compound  space group  system  method  remark  result  experimental value
Ba2BrH3  No. 164  -  DFT (r2SCAN)  -  volume 21.9 A^3/atom  volume = 21.56 Å³/atom (diffraction)
2H-Te2W  No. 194  two-dimensional structure, 4-layer slab  DFT (LDA)  -  effective mass of electrons 0.44 m_e  -
MnO2  No. 205  -  hybrid DFT (HSE06)  -  HSE06 band gap 3.47 eV  MnO2 (β): band gap = 0.26 eV (thermal gap from intrinsic conduction, intrinsic conductivity vs temperature)
BZT (Ba3O9Ta2Zn)  -  -  DFT (r2SCAN)  -  magnetization M 0.00 μB/atom  -
GeLi5N3  No. 44  -  DFT-PBEsol  -  volumetric mass density 3.07 g/cm³  GeLi5N3 (cubic, Ia-3): density = 2.95 g/cm³
Mg3S2Sn2  No. 166  -  DFT (r2SCAN)  -  volume 22.8 A^3/atom  -
Br3Fe  No. 148  -  r2SCAN+rVV10  -  volumetric mass density 4.52 g/cm³; E_compound − E_competing phases -46 meV atom⁻¹; cohesive energy 3.02 eV atom⁻¹  density = 4.5 g/cm³ (hexagonal), cohesive energy = 2.64 eV per atom (heats of formation)
Cl6Ra2Sr  No. 174  -  r2SCAN+rVV10  -  volumetric mass density 4.76 g/cm³; E_compound − E_competing phases 24 meV atom⁻¹; cohesive energy 4.40 eV atom⁻¹  -
AuO6ScSn2  No. 25  at p = 2.5 GPa  DFT-PBE  doubtful  hole eff. mass (directional harmonic avg.) 2.162 m_e  -
CoO8TlW2  No. 1  -  DFT (r2SCAN)  -  maximum local spin moment 3.120 μ_B  -
CsNaRuO3  Cmcm  -  DFT (r2SCAN)  -  largest atomic magnetic moment 0.92 μ_B; saturation magnetization 0.00 T; lowest energy among non-FM spin configurations, referenced to FM -22 meV per magnetic atom  -
I4Pt  No. 65  -  rev-vdW-DF2  -  magnetization M 0.00 μB/atom  -
SSeTa  No. 160  -  r2SCAN+rVV10  -  largest atomic magnetic moment 0.32 μ_B; saturation magnetization 0.13 T; magnitude of the spin polarization at the Fermi level 48 %; lowest energy among non-FM spin configurations, referenced to FM 1 meV per magnetic atom  -
Sb2SSeTe  R3m  sheet, 2 layers  PET-MAD-S 1.6+D3(BJ) (machine-learned potential)  -  cleavage energy 0.36 J/m2  -
C2Ca2Si  No. 72  -  DFT (r2SCAN)  -  volumetric mass density 2.97 g/cm³; E_compound − E_competing phases 287 meV atom⁻¹; cohesive energy 4.91 eV atom⁻¹  -
Cu2S  P43212  -  DFT (r2SCAN)  -  hole effective mass in the heaviest direction 1.94 m_e; vertical energy spacing from the valence band edge to the next band below 0.30 eV; minimum energy separation to the next conduction band for states near the CBM 0.21 eV; smallest separation ΔE_min to the next band for near-edge hole states 0.00 eV; hole Fermi surface complexity factor 3.1  Cu2S (P21/c): hole mass = 1.82 m_e (2.2e+19 carriers per cm³, 300 K, undoped)